compound; space group; case; method; remark; result; expt.
BaNNi2Si2; I4/mmm; -; DFT-PBEsol; without LO-TO splitting; highest optical phonon frequency at Γ 908 cm^-1; -
WSeS; P-6m2; -; r2SCAN+rVV10 and r2SCAN; -; mean polar LO phonon energy 32 meV; -
BaPt; Cmcm; -; r2SCAN, harmonic; -; "maximum phonon frequency (r2SCAN) 125 cm^-1; min. cell-doubling phonon freq. (r2SCAN, imaginary as negative) 33 cm^-1; ratio of the frequencies just above and just below the lowest phonon gap in r2SCAN (1 for a gapless spectrum) 1; RMS displacement of Pt along one axis at 0 K (r2SCAN) 0.03993 Å; mean force constant of Pt (r2SCAN) 48 N/m; RMS displacement of Pt along one axis at 298 K (r2SCAN) 0.123 Å"; -
Ca2Co4Ge3P; P4mm; neutral Ge-on-P antisite, 40-atom cell, from the pure elements; MACE-MPA-0 (machine-learned potential); -; E_f 1.0 eV; -
Ca2WO5; C2; -; DFT-r2SCAN; -; "electron effective mass along the b axis 1.8 m0; electron effective mass along a direction 15° from [100] 4.0 m0; electron effective mass at 15° from the normal to the ab plane 15 m0"; -
ZrCoPtZn; F-43m; -; DFT-HSE06; -; lowest optical phonon frequency at Γ (imaginary shown as negative) 134.7 cm^-1; -
cesium dichlorobromide; P63/mmc; +1% (0001) biaxial strain; DFT-HSE06; -; calculated direct band gap 4.008 eV; -
AlB3Ba3O9; R-3; barium-site neodymium; DFT-HSE06; 4f levels left out; "trap level Et − Ev (1+/0) 5.11 eV; trap depth Ec − Et (1+/0) 1.23 eV; trap level Et − Ev (0/1-) 5.51 eV; trap depth Ec − Et (0/1-) 0.83 eV"; -
HO5PrS; P21/c; temperature: 300 K; DFT-r2SCAN; -; cubic anharmonicity of the forces at classical thermal amplitudes as a percentage of the harmonic term 14; -
CaPt4As6; C2/c; -; DFT-r2SCAN; -; "E above hull 0.0 meV per atom; cohesive energy Ec 4.57 eV/atom; density 9.83 g/cm3; spin-orbit-corrected formation energy per atom -0.730 eV/atom"; -
AlAuBaSr; R3m; -; r2SCAN+rVV10; -; logarithmic volume derivative of the magnetic moment -3.09; -
nickel stannate; R-3; -; r2SCAN+U; -; elastic constant C15 -2.1 GPa; -
BiSb2Sn; R3m; -; r2SCAN+rVV10; -; "density 7.59 g/cm3; energy relative to competing phases 50 meV per atom; cohesive energy Ec 2.87 eV/atom; D(EF) 0.45 per eV per atom"; -
hexagonal GeSb4Te7; P-3m1; -; r2SCAN+D4; -; average volume per atom 32 Å³/atom; -
Ba5Au2O8; I4/mmm; holes; r2SCAN+SOC; -; "thermopower at 300 K for a doping level of 1e+18 cm⁻³ 624 uV/K; thermopower at 300 K for a doping level of 1e+19 cm⁻³ 426 uV/K; thermopower at 300 K for a doping level of 1e+20 cm⁻³ 236 uV/K; thermopower at 300 K for a doping level of 1e+21 cm⁻³ 89 uV/K"; -
magnesium thiogallate; R-3m; -; r2SCAN+rVV10; -; "abs(CQ) for Ga 29.3 MHz; highest Ga NQR frequency 14.7 MHz"; -
BiC2Sc4Zn; P-6m2; -; DFT-r2SCAN; -; "Vzz at the Bi nucleus -78.9 ×10²¹ V/m²; EFG asymmetry parameter η at the Bi site 0.00; abs(CQ) for Bi 805 MHz; highest Bi NQR frequency 134 MHz"; -
LiGaZrCl6; P-31c; -; DFT-HSE06; -; "calculated minimum direct band gap 3.20 eV; calculated band-gap energy (incl. SOC) 2.96 eV"; -
Tl2CuCdBr6; I4/m; -; r2SCAN+rVV10 shifted to the HSE06 gap; -; "RI (long-wavelength limit) 2.29; electronic dielectric constant 5.23; refractive index at 589 nm 2.28; optical anisotropy Δn in the long-wavelength limit 0.206; refractive-index anisotropy at 589 nm 0.395; E_onset (direct absorption, α = 1/μm) 1.78 eV"; -
NiPt; P2; -; DFT-r2SCAN; -; formation energy -0.1 eV/atom; NiPt (P4/mmm): formation enthalpy = -19 kJ/mol (298 K, calorimetry)
C5Hf4Zr; I4/m; (100) facet, 14.6 Å thick film; DFT-PBEsol; -; surface energy σ 2.7 J/m^2; -
Pb2GeF8; C2/m; -; DFT-r2SCAN; -; "Vzz at the Pb nucleus 18.2 ×10²¹ V/m²; EFG asymmetry parameter η at the Pb site 0.80; Vzz at the Ge nucleus -5.90 ×10²¹ V/m²; EFG asymmetry parameter η at the Ge site 0.07; abs(CQ) for Ge 28.0 MHz; highest Ge NQR frequency 4.66 MHz"; -
lacunar spinel GaMo4S8; F-43m; -; OFR2; -; magnetic moment 0.1 μB/atom; -
Mn2SiO4; Pnma; -; B3LYP; -; "elastic modulus C33 244 GPa; elastic modulus C44 47.0 GPa; elastic modulus C66 30.2 GPa"; -
zirconium nitride (100) (Fm-3m)/cesium lead chloride (100) (Pm-3m); -; -; r2SCAN+rVV10; this method failed a lab check: work of separation; work of separation 0.91 J/m^2; -
MoNbW5; Fmm2; (010) biaxial strain, ε∥ = +2%, ε⊥ = 0; DFT-r2SCAN; -; "DOS within ~0.2 eV of EF 0.413 states/eV per atom; average in-plane stress (tensile positive) 11.98 GPa"; -
LaPt4Zn; F-43m; -; DFT-r2SCAN; -; "3d-projected electron count per Zn site in the occupied bands 10; occupied Zn 3d band centre relative to EF -7.24 eV"; -
Na7S6U; R3; -; r2SCAN shifted to the HSE06 gap; -; "calculated onset–gap separation (E_onset − E_gap) 0.41 eV; E_onset (direct absorption, α = 10/μm) 3.34 eV; direct contribution to the absorption coefficient at 589 nm 0.00 per μm; theoretical maximum power conversion efficiency of a 0.5 μm thick solar cell from direct absorption 3.1 %"; -
Al3O6Y; C2/m; -; DFT-r2SCAN; -; "density 4.04 g/cm3; energy relative to competing phases 91 meV per atom; cohesive energy Ec 6.59 eV/atom"; -
C18H22N2O6; C2; -; r2SCAN+rVV10; -; "∂Eg/∂p -90.5 meV/GPa; calculated ∂Eg/∂(ln V) 1.04 eV; calculated logarithmic volume derivative of the minimum direct bandgap 0.68 eV; bulk modulus B 11.5 GPa"; -
CuZnZr6; Pm-3; -; DFT-r2SCAN; metallic, and in good metals electrons carry most of the heat; "B/G 2.28; longitudinal sound velocity 4.85 km/s; transverse acoustic velocity 2.55 km/s; mean acoustic wave velocity 2.85 km/s; θD 311 K; κL,min 0.74 W/(m·K)"; -
Rh4Sb4SeS3; R3; +3% biaxial strain in the (0001) plane, other dimensions held; DFT-HSE06; doubtful; average electron effective mass 2.33 m0; -